r²SCAN+U+rVV10 predicts that CoMn3O8 (R-3m) (at 300 K) has a κ_L along a in a single 100 nm grain of 72 W/mK, a lattice contribution to the thermal conductivity along b within one grain of size 100 nm of 72 W/mK and a c-axis κ_ph within one 100 nm crystallite of 2.6 W/mK.

r²SCAN+rVV10 gives N3H (Cc, monoclinic) a hole effective mass along the c axis of 16 m_0 and a hole effective mass along b of 17 m_0.

r²SCAN+rVV10 gives C4H8B8N2 (C2/c, monoclinic) an energy above hull (E_hull) of 450 meV per atom, a cohesion energy of 4.95 eV per atom and a D_calc of 1.29 g cm⁻³.

r²SCAN with HSE06 band edges gives the point defect Al(i) in MgAl2O4 spinel (Fd-3m, cubic) (remark: further charges may be stable) a (0/+) donor level above the valence band of 7.09 eV and a (0/+) donor level below the conduction band of 0.09 eV.

Experimentally, Dy3Ga5O12 (Ia-3d) has a density of 7.25 g/cm³ (garnet). r²SCAN predicts that dysprosium gallium garnet (Dy3Ga5O12) (remark: 4f levels left out) has an energy above hull (E_hull) of 0.0 meV per atom and a D_calc of 7.40 g cm⁻³.

GGA-PBEsol predicts that KScS2 (R-3m, rhombohedral) has a calculated lowest direct bandgap of 2.426 eV.

HSE06 gives In3Al4P4As3 (R3m, rhombohedral) (at 2 GPa) a cell volume per atom of 23 Å³ per atom.

LDA predicts that Hf3Te2SeH3I3 (Cm, monoclinic) has a directional harmonic mean hole mass ⟨1/m_h*⟩⁻¹ of 0.621 m_0 and a mixing energy relative to HfTeHI and HfSeHI in the R3m structure of 1.936 meV per atom.

r²SCAN+U gives Sr3Sn2VO9 (C2/m, monoclinic) a 5s-projected electron count per Sn site in the occupied bands of 0.6, a band center ε_5s − E_VBM of occupied Sn states of -7.93 eV, a 5p-projected electron count per Sn site in the occupied bands of 0.9, a band center ε_5p − E_VBM of occupied Sn states of -5.19 eV, a 3d-projected electron count per V site in the occupied bands of 2.9 and a band center ε_3d − E_VBM of occupied V states of -3.57 eV.

HSE06+D3 predicts that PdTe7O15 (P1, triclinic) has a cell volume per atom of 14 Å³ per atom.

r²SCAN with HSE06 band edges predicts that the point defect Al(i) in Ga3AlO6 (R-3, rhombohedral) (remark: further charges may be stable) has a no. of unpaired electrons for defect charge +3 of 0.00 and a no. of unpaired electrons for defect charge +2 of 1.

r²SCAN gives a dilute As solute in Hf5Ge3 (P63/mcm) (remark: it replaces Ge; with a chemical potential of -1.13 eV for the replaced atom) a solution enthalpy referenced to the pure solute element of -1.53 eV.

r²SCAN gives BaCuO2(O2) (P-1, triclinic) an RMS atomic displacement (O, a axis, 298 K) of 0.126 angstrom, a b-axis RMS displacement of O at 298 K of 0.111 angstrom and a root mean square atomic displacement (O, ∥ c, 298 K) of 0.136 angstrom.

HSE06+D3 predicts that C4H6Cl10Ge4 (P-1) has a calculated VBM–CBM gap of 5.3 eV.

r²SCAN+rVV10 gives Rb2Nb3Br9 (C2/m, monoclinic) a 4p-projected electron count per Rb site in the occupied bands of 6.0, a band center ε_4p − E_VBM of occupied Rb states of -10.82 eV, a 4d-projected electron count per Nb site in the occupied bands of 4.0, a band center ε_4d − E_VBM of occupied Nb states of -2.74 eV, a 4p-projected electron count per Br site in the occupied bands of 5.4 and a band center ε_4p − E_VBM of occupied Br states of -3.45 eV.

r²SCAN+rVV10 gives C15H14N2O (P-1, triclinic) a heat of formation of -0.1 eV per atom.

r²SCAN gives EuNpO4(OH)·H2O (P-1, triclinic) a N(E_F) with SOC of 0.57 per eV per atom.

HSE06 + SOC gives costibite CoSbS (Pmn21) a number density of carriers of each sign without doping at 300 K of 2.4e+14 per cm³, a number density of carriers of each sign without doping at 600 K of 2.4e+17 per cm³ and a number density of carriers of each sign without doping at 900 K of 3.6e+18 per cm³.

r²SCAN gives Cr3Te2Se2 (C2/m) (no spin) a calculated VBM–CBM gap of 0.0 eV.

Experiment gives SrAg5 (P6/mmm) a volume of 21.29 Å³/atom (diffraction). HSE06 gives SrAg5 (F-43m) a cell volume per atom of 22 Å³ per atom.

SCAN predicts that IrMo2O6 (P42/mnm, tetragonal) has a heat of formation of -1.7 eV per atom.

HSE06 predicts that CsNpGeI6 (C2, monoclinic) has a calculated minimum direct energy gap of 3.20 eV.

r²SCAN gives HfZrTiPd4As4 (Pm) a ρλ product along the least favorable axis of 204 ×10⁻¹⁶ Ω m².

r²SCAN predicts that LaAuAsF (P4/nmm, tetragonal) has an As quadrupolar coupling magnitude of 98.2 MHz, a maximum arsenic nuclear quadrupole resonance (NQR) frequency of 49.1 MHz, a V_zz(F) of 0.33 ×10²¹ V/m² and a η_Q(F) of 0.00.

r²SCAN gives Gd5Ru2 (C2/c, monoclinic) a density of states at the Fermi energy of 0.74 per eV per atom.

r²SCAN gives TaPt3 (P21/m, monoclinic) a σ_abs/V for a small spherical nanoparticle in water at λ = 400–700 nm of 6.9 μm²/μm³ and a σ_abs/V for a small spherical nanoparticle in water at λ = 700–1350 nm of 3.6 μm²/μm³.

r²SCAN + SOC gives wurtzite CdO (P63mc, hexagonal) (remark: The undoped crystal's own electrons and holes change the coefficient by 10 μV/K or more up to 10¹⁹ per cm³ at 300 K, up to 10²⁰ at 600 K and up to 10²⁰ at 900 K, and the second set's often at heavier doping and lower temperature too. Those values, of which some even have their sign reversed, hang on the gap, and on giving electrons and holes the same relaxation time. r2SCAN usually makes a gap too narrow. HSE06 gives these bands a gap of 1.10 eV) an intrinsic a-axis thermopower at 300 K of -225 μV K⁻¹, an intrinsic a-axis thermopower at 600 K of -127 μV K⁻¹, an intrinsic a-axis thermopower at 900 K of -102 μV K⁻¹, an intrinsic Seebeck coefficient along the c axis at 300 K of -248 μV K⁻¹, an intrinsic Seebeck coefficient along the c axis at 600 K of -148 μV K⁻¹ and an intrinsic Seebeck coefficient along the c axis at 900 K of -123 μV K⁻¹.

HSE06 + SOC predicts that Cd2GeSiAs4 (I-4, tetragonal) has an intrinsic Seebeck coefficient at 600 K of -558 μV K⁻¹ and an intrinsic Seebeck coefficient at 900 K of -380 μV K⁻¹.

SCAN predicts that Mn substituting for Nb (3-fold site) in Ba5Nb4O15 (P-3m1) (1 in 4) has a cell spin magnetic moment of 2 μ_B and a maximum site-projected spin moment of 1.972 μ_B.

GGA-PBEsol predicts that Sr6NiIn2 (P-62m) has a total magnetic moment per atom of 0.0 μ_B/atom.

r²SCAN+U gives Cu2CdO4 (I41/a, tetragonal) a cell volume per atom of 11 Å³ per atom.

r²SCAN+rVV10 predicts that I-42m V3S(101) on Cmc21 WP2(010) has a work of interfacial separation of 3.06 J/m^2, a smallest cross-interface atomic separation of 2.23 angstrom and a contact potential of -1.25 eV.